* rhombohedral ordered Hf0.375Zr0.625N (R-3m, No. 166): DFT (r2SCAN) volume 11.9 Å3/atom
* trigonal Rb2NaCoH6 (P-3m1, No. 164), +3.6% [0001]/[1-100] shear strain: DFT (PBEsol) 50th-percentile optical transition energy 5.806 eV, strain energy per atom 0.309 meV atom⁻¹, shearing stress 0.163 GPa
* trigonal Ni7RhO16 (P-3m1, No. 164): r²SCAN+U+rVV10 volume 9.8 Å3/atom
* monoclinic HfO2 (P21/c), La on Hf's site next to Y on Hf's site: DFT (r2SCAN) lowest total energy found for defects 4.54 Å apart minus that of the nearest pair in the -2 charge state -0.04 eV
* monoclinic Au10ZnAg (C2/m, No. 12): HSE03 DOS within ~0.4 eV of EF 0.245 states/eV per atom
* rhombohedral Mg16VAl12 (R3m, No. 160): DFT (r2SCAN) DOS at the Fermi level 0.33 per eV per atom
* orthorhombic CaMnN3 (Cmcm, No. 63): DFT (r2SCAN) volume 12.6 Å3/atom
* monoclinic Li6Tl3In (P21/m, No. 11): DFT (r2SCAN) hyperbolic spectral bandwidth Δ(ħω) 0.00 eV, average interband contribution to Im(ε) in the 800–2500 nm range 58
* chalcopyrite copper indium diselenide (I-42d, No. 122): BEEF-vdW calculated HOMO-LUMO gap 0.000 eV
* Ba2RhAg (P21/m): DFT (r2SCAN) volume 31.5 Å3/atom
* tellurobismuthite (bismuth telluride): DFT (r2SCAN) calculated minimum direct band gap 0.94 eV; vs measured: smallest direct gap = 0.18 eV
* trigonal ordered LaCu2Ga0.5Al0.5 (P-3m1, No. 164): DFT (r2SCAN) bare Drude plasma energy 4.27 eV, minimum unscreened ħω_p over polarizations 3.16 eV, energy of the lowest plasmon mode 12.43 eV, −ε′/ε″ (633 nm) 0.53, total solar absorptance of an opaque surface 37 %, light transmittance τv of a 10 nm layer 35 %
* orthorhombic perovskite bismuth indate (Pna21, No. 33), +2.4% (001) biaxial strain: DFT (PBEsol) volume 14.2 Å3/atom; vs measured: unstrained BiInO3 (Pna21): volume = 13.99 Å³/atom (diffraction)
* trigonal ordered MgSe0.5Te0.5 (P3m1, No. 156): SCAN volume 29.6 Å3/atom
* orthorhombic TaPd6Cu5 (Cmmm, No. 65): DFT (r2SCAN) bare Drude plasma energy 4.26 eV, minimum unscreened ħω_p over polarizations 3.31 eV, −ε′/ε″ (633 nm) 0.11, total solar absorptance of an opaque surface 37 %, light transmittance τv of a 10 nm layer 15 %, hyperbolic spectral bandwidth Δ(ħω) 0.00 eV
* rhombohedral CrTiS3 (R-3, No. 148): DFT (r2SCAN) DOS at the Fermi level 0.23 per eV per atom
* Ta4Nb4Au (I4/mmm): DFT (r2SCAN) bare Drude plasma energy 4.82 eV, minimum unscreened ħω_p over polarizations 4.31 eV, energy of the lowest plasmon mode 20.87 eV, −ε′/ε″ (633 nm) 0.29, total solar absorptance of an opaque surface 34 %, light transmittance τv of a 10 nm layer 20 %
* KFeCl4 (Pnna): r²SCAN+U+rVV10 shifted to the HSE06 gap zero-frequency electronic refractive index 1.74, high-frequency dielectric constant ε∞ 3.01, refractive index at 589 nm 1.79, Δn (long-wavelength limit) 0.020, birefringence (λ = 589 nm) 0.025, Abbe number (νd) 16
* orthorhombic LiAc2BiS5 (Cmc21, No. 36): DFT (r2SCAN) nearest-neighbour Li–S distance 2.36 Å, nearest-neighbour Bi–S distance 2.63 Å, nearest-neighbour Ac–S distance 3.01 Å
* C7H7LaN2O8 (P-1): r²SCAN+rVV10 hole density-of-states effective mass 14 m_0, valence-band effective DOS at 300 K 1.3e+21 cm^-3, valence-band separation Ev1 − Ev2 0.02 eV
* monoclinic ZnSiP (C2/m, No. 12), temp. 300 K: DFT (r2SCAN) frequency at 50% cumulative lattice thermal conductivity 111 1/cm, frequency at 90% cumulative lattice thermal conductivity 213 1/cm
* triclinic YZr3F15 (P-1, No. 2): r²SCAN shifted to the HSE06 gap refractive index at 589 nm at 39° to the c axis 1.55, 589 nm refractive index along an indicatrix axis inclined at 24° to b 1.56, refractive index at 589 nm at 60° to the c axis 1.57
* trigonal Ba3Sr2Ca2In4 (P-3m1, No. 164): DFT (r2SCAN) Vzz at the Sr nucleus -0.16 ×10²¹ V/m², asymmetry parameter η of the Sr EFG tensor 0.00, abs(CQ) for Sr 1.19 MHz, highest Sr NQR frequency 0.198 MHz, Vzz at the Ca nucleus 0.20 ×10²¹ V/m², asymmetry parameter η of the Ca EFG tensor 0.00
* tetragonal Cu3AlS4 (I-42m, No. 121), under uniaxial strain of +1.5% in the [001] direction: DFT (r2SCAN) lowest optical phonon frequency at Γ (imaginary shown as negative) 96.97 1/cm